GaSe:Cd ([Cd] = 10^18.3 cm⁻³, growth temperature 900 °C, anion share 1)
functional: HSE06 defect energies in mass-action equilibrium
log10 p (cm^-3): 16.53
log10 of the compensating charge concentration in cm⁻³: 16.38

HgTe4Tl2 (I-42d), no spin
functional: r²SCAN+rVV10
crystal density: 7.84 g/cm³
cohesive energy: 2.35 eV/atom

AgCu2Sn (P-6m2)
functional: DFT (r2SCAN)
DOS near E_F (about ±0.2 eV): 0.398 states/eV per atom
average Fermi velocity: 9.805 10⁵ m/s
directionally averaged bare plasma frequency: 8.223 eV
in-plane Drude plasma frequency: 8.272 eV
intraband plasma frequency ω_p (E ∥ c): 8.125 eV
(ρλ)_avg over directions: 7.962 10⁻¹⁶ Ω m²

Se2Si (P4_12_12)
functional: DFT (PBEsol)
crystal density: 4.088 g/cm³
mean NN distance: 2.276 Å
a: 6.005 Å
c-axis length: 8.381 Å
⟨d_NN⟩ (Se site, 2-fold coordination): 2.299 Å
lab value: Se2Si (Ibam): density 3.65 g/cm³

LiAlGeO4 (R3)
functional: r²SCAN+rVV10
low-frequency dielectric constant: 5.6

GaTi3 (I4/mmm)
functional: DFT (r2SCAN)
average volume per atom: 16.3 Å³/atom
lab value: GaTi3 (P63/mmc): volume 16.54 Å³/atom (diffraction)

hexagonal diamond Si, at 2 GPa
functional: DFT (PBEsol)
theoretical VBM–CBM gap: 0.24 eV
lab value: Si (4-layer polytype, P63/mmc) at ambient pressure: band gap 1.2 eV (optical transmission)

BBaIr2P (P4/nmm)
functional: DFT (r2SCAN)
intrinsic resistivity at 300 K: 58.3 μΩ-cm

B2NP (Cm), -0.75% uniaxial strain along [010]
functional: PBE+D3(BJ)
average volume per atom: 9.5 Å³/atom

Ag2Lu (I4/mmm)
functional: DFT (r2SCAN)
average volume per atom: 20.1 Å³/atom

AgHPt2 (P3m1)
functional: DFT (r2SCAN)
net magnetization: 0.00 μB per atom

F4Li2Mg (P4_122)
functional: hybrid DFT (HSE06)
theoretical VBM–CBM gap: 10.21 eV